Compound; Symmetry; System; Method; Result; expt.
CaCN2; R-3m; -; DFT-PBEsol; "shear modulus (Hill average) 19.29 GPa; Young's modulus (Hill average) 53.31 GPa; elastic constant C11 103.7 GPa; elastic constant C12 38.32 GPa; elastic constant C13 56.82 GPa"; -
CdZn2Se2Te; P3m1; -; Stillinger-Weber (force field); "shear modulus (Hill average) 28.15 GPa; Young's modulus (Hill average) 73.43 GPa; elastic constant C11 111.4 GPa; elastic constant C12 47.18 GPa; elastic constant C13 38.05 GPa; elastic constant C33 96.37 GPa"; -
NbRuNiAl; P4mm, no. 99; -; MACE-MPA-0 (machine-learned potential); "shear modulus (Hill average) 58.76 GPa; Young's modulus (Hill average) 160.1 GPa; elastic constant C11 290.3 GPa; elastic constant C12 123.4 GPa; elastic constant C13 175.4 GPa; elastic constant C33 214.7 GPa"; -
HfSiC2; P3m1, no. 156; -1.6% biaxial strain in the (0001) plane; DFT-PBEsol; "shear modulus (Hill average) 55.01 GPa; Young's modulus (Hill average) 149.9 GPa; elastic constant C11 304.7 GPa; elastic constant C12 104.2 GPa; elastic constant C13 135.8 GPa"; -
InP; -; +0.75% biaxial strain in the (111) plane; DFT-PBEsol; "shear modulus (Hill average) 32.27 GPa; Young's modulus (Hill average) 82.84 GPa; energy relative to the unstrained cell 1.093 meV/atom; mean in-plane stress, positive in tension 0.989 GPa; Poisson's ratio (Hill average) 0.284"; unstrained InP (F-43m): shear modulus 34 GPa, Young's modulus 95 GPa (polycrystal), Poisson's ratio 0.36
Ti2VC3; I4/mmm, no. 139; -; PET-OMAD-S (machine-learned potential); "shear modulus (Hill average) 160.9 GPa; Young's modulus (Hill average) 398.0 GPa; elastic constant C11 465.0 GPa; elastic constant C12 185.9 GPa; elastic constant C13 105.9 GPa; elastic constant C33 543.7 GPa"; -
rock-salt SnP; Fm-3m; -; PET-OMat-S (machine-learned potential); "shear modulus (Hill average) 40.99 GPa; Young's modulus (Hill average) 101.8 GPa; elastic constant C11 148.8 GPa; elastic constant C12 24.43 GPa; elastic constant C44 30.82 GPa; Poisson's ratio (Hill average) 0.242"; -
Ca2MgC3N6; C2/m, no. 12; -; PET-OMAD-S (machine-learned potential); "shear modulus (Hill average) 22.64 GPa; Young's modulus (Hill average) 61.97 GPa; highest zone-centre vibration of the computed cell 2069 cm⁻¹; energy of mixing from CaCN2 and MgCN2 in the R-3m structure 9.446 meV/atom; Poisson's ratio (Hill average) 0.368; longitudinal speed of sound in a polycrystal 6.745 km/s"; -
SiC; P-6m2, no. 187; -; rev-vdW-DF2; "shear modulus (Hill average) 61.51 GPa; Young's modulus (Hill average) 151.5 GPa; elastic constant C11 518.1 GPa; elastic constant C12 171.0 GPa; elastic constant C13 3.73 GPa"; "SiC (6H, P63mc): Young's modulus 470 GPa (single crystal, 298 K, indentation on basal plane; platelets with minor 4H, indentation elastic recovery); SiC (phase not stated): shear modulus 192 GPa"
Ca4TeSe3; Pm-3m, no. 221; -; PET-OMAD-S (machine-learned potential); "shear modulus (Hill average) 29.93 GPa; Young's modulus (Hill average) 73.73 GPa; highest zone-centre vibration of the computed cell 236.5 cm⁻¹; energy of mixing from CaSe and CaTe in the Fm-3m structure 34.91 meV/atom; Poisson's ratio (Hill average) 0.232; longitudinal speed of sound in a polycrystal 4.592 km/s"; -
GaAlN2; R-3m, no. 166; -; PET-MAD-S 1.6 (machine-learned potential); "shear modulus (Hill average) 173.3 GPa; Young's modulus (Hill average) 423.7 GPa; elastic constant C11 546.0 GPa; elastic constant C12 137.3 GPa; elastic constant C13 80.79 GPa; elastic constant C33 601.4 GPa"; -
ScInN2; P4/mmm, no. 123; +3.6% shear strain between [001] and [110]; DFT-PBEsol; "shear modulus (Hill average) 120.8 GPa; Young's modulus (Hill average) 300.3 GPa; energy relative to the unstrained cell 6.261 meV/atom; shear stress 4.691 GPa; Poisson's ratio (Hill average) 0.243"; -
rock-salt BaO; Fm-3m, no. 225; -; DFT-PBEsol; "shear modulus (Hill average) 37.63 GPa; Young's modulus (Hill average) 97.24 GPa; elastic constant C11 136.0 GPa; elastic constant C12 49.02 GPa; elastic constant C44 34.16 GPa"; shear modulus 36.7 GPa (rock salt, 280 K, adiabatic, Hill average of single-crystal constants, ultrasonic pulse), C11 126 GPa, C12 50 GPa (experimental value quoted from Madelung's handbook), C44 33.7 GPa (experimental value quoted from Madelung's handbook)
MgCd3O4; Pm-3m; -; DFT-PBEsol; "shear modulus (Hill average) 58.22 GPa; Young's modulus (Hill average) 154.4 GPa; highest zone-centre vibration of the computed cell 429.5 cm⁻¹; Poisson's ratio (Hill average) 0.326; longitudinal speed of sound in a polycrystal 5.626 km/s; transverse speed of sound in a polycrystal 2.856 km/s"; -
rock-salt ZnO; Fm-3m, no. 225; -; vdW-DF; "shear modulus (Hill average) 78.19 GPa; Young's modulus (Hill average) 203.0 GPa; energy relative to the zinc blende structure 103.5 meV/atom"; "ZnO (hexagonal, P63mc): Young's modulus 122 GPa (293 K, polycrystal average from single-crystal data); ZnO (wurtzite, P63mc): shear modulus 45 GPa"
Cd2ZnSe3; I-4m2; -; PET-OMAD-S (machine-learned potential); "shear modulus (Hill average) 18.72 GPa; Young's modulus (Hill average) 50.40 GPa; elastic constant C11 84.07 GPa; elastic constant C12 30.89 GPa; elastic constant C13 47.57 GPa; elastic constant C33 71.38 GPa"; -